Calculated properties

cubic Pt1 Ti2 W1 (No. 225) by r2SCAN+rVV10 → volume 15.4 Å³ per atom
monoclinic Al1 As1 Li4 O6 (No. 5) by r²SCAN → volume 8.1 Å³ per atom
tetragonal Cu2 Ga1 Sc2 (No. 127) by r²SCAN → volume 16.8 Å³ per atom
hexagonal Bi1 Sb1 Sc2 (No. 194), at 4 GPa by HSE06 → volume 25.0 Å³ per atom
monoclinic Hf1 Pd2 Si4 Zr1 (No. 6) by r²SCAN (remark: doubtful: it relaxed to a cell whose proportions differ from the given one's by over 8%) → volume 16.5 Å³ per atom
tetragonal Mn1 Si2 V5 (No. 115) by r²SCAN → volume 12.4 Å³ per atom
monoclinic C2 Fe1 Mn4 (No. 5) by r²SCAN → volume 10.2 Å³ per atom
AgScS2 (I41/amd) by r²SCAN → volume 19.7 Å³ per atom
BeZn3Te4 (Pm) by r²SCAN → volume 27.0 Å³ per atom
orthorhombic O5 Si1 Sn1 Zn1 (No. 67) by r2SCAN+rVV10 → volume 11.8 Å³ per atom
triclinic Se4 Sn1 Zr1 (No. 2) by vdW-DF2 → volume 29.4 Å³ per atom
monoclinic aluminum arsenate (No. 13) by CHGNet 0.3.0 (machine-learned potential) → volume 9.2 Å³ per atom; vs experiment: AlAsO4 (P3121): volume = 13.63 Å³/atom (293 K, diffraction)
rhombohedral Ga1 Gd1 Ir3 Y1 (No. 160) by HSE06 → volume 17.9 Å³ per atom
rhombohedral Ac1 Bi1 Ca1 Te1 (No. 160) by r2SCAN+rVV10 → volume 36.6 Å³ per atom
Al3InS2Se4 (P1) by r²SCAN → volume 25.5 Å³ per atom
monoclinic magnesium sesquicarbide (No. 12) by r²SCAN → volume 10.8 Å³ per atom